Calculated properties

When unstrained MoO3 (Pnma) is measured, the band gap is 2.9 eV. Within DFT (LDA), the molybdenum oxide MoO₃ (Cmcm, orthorhombic) (+1.6% biaxial strain in the (100) plane) is found to have a computed band gap of 0.00 eV.

Within r²SCAN+rVV10, AuSbCl6 (P-1) is found to have an electric field gradient V_zz at Sb of 17.7 ×10²¹ V/m², an asymmetry parameter of the electric field gradient at Sb of 0.04, a magnitude of the Sb quadrupole coupling constant of 232 MHz and a highest nuclear quadrupole resonance frequency of antimony of 69.5 MHz.

When NbTe2 (C2/m) is measured, the volume is 26.20 Å³/atom (diffraction). 1T-NbTe₂ was studied in vdW-DF3-opt1, where its mean atomic volume equals 26.3 Å3/atom.

orthorhombic ZnGeN₂ was studied in r²SCAN+rVV10, where its shear modulus equals 103 GPa and its modulus of elasticity equals 262 GPa.

Within a fit to the RPA's screening (on r²SCAN's bands), As1 P1 Si1 Zn1 (Cc, monoclinic) is found to have an inverse range of the dielectric screening of 1.24 Å⁻¹.

Within r²SCAN+rVV10, a sheet of aluminum selenide Al₂Se₃ (P3m1, trigonal) (1 layer) is found to have a cleavage energy of 0.35 J/m2.

Within DFT-r2SCAN, SrReF6 (R-3) is found to have a distance to the convex hull of 0.0 meV atom⁻¹, a cohesive energy of 4.88 eV/atom, a ρ of 4.64 g/cm^3 and a formation energy per atom including spin-orbit coupling of -3.049 eV/atom.

ZnNiMoO(PO4)2 (Pnma) was studied in r²SCAN+U shifted to the HSE06 gap, where its static index of refraction (electronic only) equals 1.87, its electronic contribution to the dielectric constant equals 3.50, its refractive index at 589 nm equals 1.94, its birefringence Δn at long wavelengths equals 0.044, its Δn(589 nm) equals 0.041 and its photon energy hν at the 1 per micron onset of direct absorption equals 2.41 eV.

Ag2 Ge1 S4 Sr1 (I222, orthorhombic) was studied in HSE06 + SOC, where its intrinsic carrier concentration at 900 K equals 3.5e+15 cm^-3.

an intermetallic Ca₃PdCu(101) slab (P2₁/m, monoclinic) was studied in RPBE, where its RPBE adsorption energy of H equals -0.54 eV.

H2 I1 S1 Tl1 (Pmma, orthorhombic) was studied in r²SCAN+rVV10, where its distance to the convex hull equals 58 meV atom⁻¹, its cohesive energy equals 2.65 eV/atom, its ρ equals 4.24 g/cm^3 and its formation energy per atom including spin-orbit coupling equals -0.301 eV/atom.

Within r²SCAN+U, Li3TiF6 (C2/c) is found to have a 11 component of the elastic stiffness tensor in Voigt notation of 84.1 GPa, a 12 component of the elastic stiffness tensor in Voigt notation of 33.1 GPa, a 13 component of the elastic stiffness tensor in Voigt notation of 31.6 GPa, a 22 component of the elastic stiffness tensor in Voigt notation of 109 GPa, a 23 component of the elastic stiffness tensor in Voigt notation of 38.2 GPa and a 33 component of the elastic stiffness tensor in Voigt notation of 84.8 GPa.

Within r²SCAN with HSE06 band edges, a Ta vacancy defect (Vac_Ta) in sodium tantalum oxide Na₂Ta₄O₁₁ (R-3c, rhombohedral) (site 6b at 0 0 0, in the growth that favours it most) is found to have a defect formation energy ΔH_D,q (q = -5, E_F = E_V) of 17.74 eV.

Within r²SCAN+rVV10, GdZnSi3 (Cmmm) is found to have a net magnetization of 0.00 μB/atom.

Ca2AgGa7 (P4mm) was studied in DFT-r2SCAN, where its interband ε_2 at 0.5 eV equals 20, its interband ε_2 at 0.75 eV equals 25, its interband ε_2 at 1 eV equals 19, its interband ε_2 at 1.25 eV equals 20, its interband ε_2 at 1.5 eV equals 26 and its interband ε_2 at 2 eV equals 29.

the niobium chromium nitride NbCrN (P4/nmm, tetragonal) was studied in PBEsol+DMFT, where its largest screened d-shell local moment in the paramagnetic phase equals 0.127 Bohr magnetons, its largest unscreened (instantaneous) d-shell local moment equals 1.915 Bohr magnetons and its mass enhancement factor equals 1.222.

Within r²SCAN+rVV10, a self-trapped electron in Ba2MgAs2 (Cmc21) (remark: no self-trapped carrier was found) is found to have a trapping energy of 0.00 eV.

Electrons in calcium magnesium sulfide CaMgS₂ (R-3m, rhombohedral) was studied in HSE06 + SOC, where its S at carrier concentration 1e+18 cm⁻³ and T = 300 K equals -501 μV/K, its S at carrier concentration 1e+19 cm⁻³ and T = 300 K equals -305 μV/K, its S at carrier concentration 1e+20 cm⁻³ and T = 300 K equals -128 μV/K and its S at carrier concentration 1e+21 cm⁻³ and T = 300 K equals -33 μV/K.

the barium copper scandium oxide Ba₄Cu₂Sc₂O₉ (Fmmm, orthorhombic) was studied in DFT-r2SCAN, where its conduction-band effective mass along c equals 5.2 m_e and its electron effective mass along the b axis equals 5.8 m_e.

intermetallic TaCo₂Ir (P4/mmm, tetragonal) was studied in DFT-r2SCAN, where its logarithmic volume derivative of the magnetic moment equals 2.63 and its bulk modulus equals 258 GPa.

F on Se's site in ScPSe3S (P-1) (site 2i at 0.12 0.54 0.79, in the growth that favours it most) was studied in r²SCAN+rVV10 with HSE06 band edges, where its defect formation energy ΔH_D,q (q = +1, E_F = E_V) equals 0.37 eV, its defect formation energy ΔH_D,q (q = 0, E_F = E_V) equals 1.39 eV and its defect formation energy ΔH_D,q (q = -1, E_F = E_V) equals 2.51 eV.

Within r²SCAN+rVV10, non-crystalline Te-S-Sb (14 at.% S and 7 at.% Sb, balance Te) (remark: a learned potential made the glass; this method failed its lab check; its conductivities tend to be low) is found to have a κ_AF at 600 K of 0.148 W/(m K).

Within r²SCAN+rVV10, brannerite-type MgV₂O₆ is found to have a root mean square displacement (RMSD) of Mg along the crystallographic a axis at 298 K of 0.084 angstrom, an RMS atomic displacement (Mg, b axis, 298 K) of 0.080 angstrom, a root mean square atomic displacement (Mg, ∥ c, 298 K) of 0.104 angstrom, a root mean square displacement (RMSD) of V along the crystallographic a axis at 298 K of 0.085 angstrom, an RMS atomic displacement (V, b axis, 298 K) of 0.066 angstrom and a root mean square atomic displacement (V, ∥ c, 298 K) of 0.092 angstrom.

Within DFT-PBEsol, S1 Sb1 V2 (R3m, rhombohedral) is found to have a softest optical mode frequency at q = 0 (negative if unstable) of 124.0 cm-1.

intermetallic Sc₇In₃ (Immm, orthorhombic) was studied in DFT-r2SCAN, where its average Bader volume of Sc equals 15.8 Å³ and its average Bader volume of In equals 39.7 Å³.

Ge on Si's site next to interstitial Cl in diamond cubic Si (Fd-3m) was studied in DFT-HSE06, where its pair binding energy (E_F at the VBM, positive means attraction) equals -0.02 eV, its pair binding energy (E_F at midgap, positive means attraction) equals -0.02 eV, its pair binding energy (E_F at the CBM, positive means attraction) equals -0.03 eV and its pair binding energy (neutral pair from neutral constituents, positive means attraction) equals -0.03 eV.

the zinc indium gallium oxide ZnInGaO₄ (R3m, rhombohedral) was studied in DFT-r2SCAN, where its ΔE_f equals -1.88 eV/atom.

A neutral O vacancy defect (Vac_O) (site 3 of 8) in Hf1 O8 Si2 Ti1 (Cm, monoclinic) (36-atom cell) was studied in PBEsol+DMFT, where its largest screened d-shell local moment in the paramagnetic phase equals 0.875 Bohr magnetons and its largest unscreened (instantaneous) d-shell local moment equals 1.266 Bohr magnetons.

ZrPdAl2 (P4/mmm) was studied in DFT-r2SCAN, where its nearest-neighbour Pd–Al distance equals 2.63 angstrom and its nearest-neighbour Zr–Al distance equals 2.98 angstrom.

Within DFT-r2SCAN, the strontium copper oxide SrCu₂O₂ (I4₁/amd, tetragonal) is found to have a vibrational contribution to the free energy at 50 K of 46 meV atom⁻¹, a vibrational contribution to the free energy at 100 K of 42 meV atom⁻¹, a vibrational contribution to the free energy at 200 K of 25 meV atom⁻¹, a vibrational contribution to the free energy at 298 K of -2 meV atom⁻¹, a vibrational contribution to the free energy at 600 K of -124 meV atom⁻¹ and a vibrational contribution to the free energy at 1000 K of -342 meV atom⁻¹.

intermetallic Pd₆Bi (R-3m, rhombohedral) was studied in DFT-r2SCAN, where its worst-axis resistivity scaling figure of merit ρ_0 × λ equals 28.5 ×10⁻¹⁶ Ω m².

the strontium silver fluoride SrAg₆F₈ (R-3, rhombohedral) was studied in PET-MAD-S 1.6 (machine-learned potential) (remark: without LO-TO splitting), where its ω_max(Γ) equals 376 cm-1.